DFT results

Calculations on Rb2P3 (space group Fmmm) with r2SCAN+D3(BJ) yield a calculated largest eigenvalue gap in the neighborhood of the Fermi level of 0.975 eV and a calculated energy gap between occupied and unoccupied states of 0.975 eV. Calculations on WZn3N4 (space group Pmn21) (at 300 K) with r2SCAN meta-GGA yield a heat-carrier mean free path (median) of 210 nm, a median group velocity of heat-carrying phonons of 2.8 km/s and a median relaxation time τ of the heat carriers of 59 ps. Calculations on CuFe8 (space group I4/mmm) with r2SCAN meta-GGA yield a single-crystal elastic constant C11 of 199 GPa, a single-crystal elastic constant C12 of 177 GPa, a single-crystal elastic constant C13 of 150 GPa, a single-crystal elastic constant C33 of 197 GPa, a single-crystal elastic constant C44 of 110 GPa and a single-crystal elastic constant C66 of 88.3 GPa. Calculations on Ir2MnHf (space group P4/mmm) with r2SCAN meta-GGA yield a calculated VBM–CBM gap of 0.00 eV. With r2SCAN meta-GGA, we obtain for Li4RaSb2 (space group R-3m) a lowest zone-center optical phonon frequency (negative if imaginary) of 60.37 cm-1. With r2SCAN meta-GGA, we obtain for Au6SrSi2 (space group P4/mmm) a calculated VBM–CBM gap of 0.00 eV. Calculations on Mn3MgSe4 (space group Pmn21) with r2SCAN+rVV10 shifted to the HSE06 gap yield a photon energy hν at the 1 per micron onset of direct absorption of 3.22 eV, a calculated blueshift of the absorption onset from the bandgap of 0.04 eV, a photon energy hν at the 10 per micron onset of direct absorption of 3.57 eV, a direct optical absorption coefficient α at λ = 589 nm of 0.00 per μm and a theoretical maximum power conversion efficiency of a 0.5 μm thick solar cell from direct absorption of 2.6 %. With r2SCAN meta-GGA, we obtain for Fe2CaAs2 (space group I4/mmm) a Neel temperature of 247 K, a mean-field critical temperature of 404 K, a Curie–Weiss temperature of -784 K, an energy width of the spin-wave spectrum of 376 meV, a largest spin-wave velocity of 90 km/s and a lowest spin-wave speed c_min of 44 km/s. As measured, it has a Néel temperature of 168 K (single crystal, first-order combined magnetic and structural transition, specific heat) and a highest magnon energy of 200 meV (roughly, in the slightly orthorhombic low-temperature phase, at 10 K, by inelastic neutron scattering, on co-aligned single crystals). Calculations on SnMnSr2O6 (space group Fm-3m) with r2SCAN+U yield a principal EFG component Vzz at the Sr site of 0.00 ×10²¹ V/m², a principal EFG component Vzz at the Mn site of -0.017 ×10²¹ V/m², an asymmetry parameter of the electric field gradient at Mn of 0.00, a modulus of the manganese nuclear quadrupole coupling e²Qq/h of 0.140 MHz, a position of the highest-frequency peak in the manganese NQR spectrum of 0.042 MHz and a principal EFG component Vzz at the Sn site of 0.022 ×10²¹ V/m². With r2SCAN meta-GGA, we obtain for Zr3SrN4 (space group R-3m) a single-crystal elastic constant C11 of 398 GPa, a single-crystal elastic constant C12 of 108 GPa, a single-crystal elastic constant C13 of 110 GPa, a single-crystal elastic constant C33 of 397 GPa, a single-crystal elastic constant C44 of 138 GPa and a single-crystal elastic constant C14 of -17.2 GPa. With r2SCAN meta-GGA, we obtain for LaPt2Ge2 (space group P21/m) a calculated VBM–CBM gap of 0.00 eV. In the lab, LaPt2Ge2 (P21/c) shows a band gap of 0 eV (a metal, no gap). Calculations on AgAu (space group Pmma) (1 + 1 superlattice) with HISS yield a mean atomic volume of 17.6 A^3/atom. With r2SCAN with HSE06 band edges, we obtain for the IrNb/a-HfO2 interface (remark: a learned potential made the glass; doubtful) a ΦBp of 3.89 eV. Calculations on orthorhombic Fe3B with r2SCAN meta-GGA yield an ωp of 3.02 eV, an rms electron group velocity at EF of 2.82 ×10⁵ m/s, a figure of merit ρ0λ of 17.0 ×10⁻¹⁶ Ω m², a minimum plasma frequency of 2.57 eV, a max. plasma freq. of 3.41 eV and a resistivity scaling figure of merit ρλ for the best axis of 14.0 ×10⁻¹⁶ Ω m². Calculations on Ti3Sr2O8 (space group C2/m) with r2SCANh, of the electrons alone, at long wavelengths yield a birefringence Δn of 0.266 and an index of refraction (n) of 2.031. With r2SCAN meta-GGA, we obtain for YHPo (space group P-6m2) a mean Y Bader volume of 15.6 Å3, a mean H Bader volume of 9.2 Å3 and a mean Po Bader volume of 37.8 Å3.